Calculated properties

1. Na₂Y₂Sb₂O (space group I4/mmm): r²SCAN+rVV10 net magnetic moment μ 0.00 μB/atom
2. NaLiV₂O₆ (space group C2/c): r2SCAN volume 13.3 Å³ per atom; vs observed: volume = 13.27 Å³/atom (diffraction)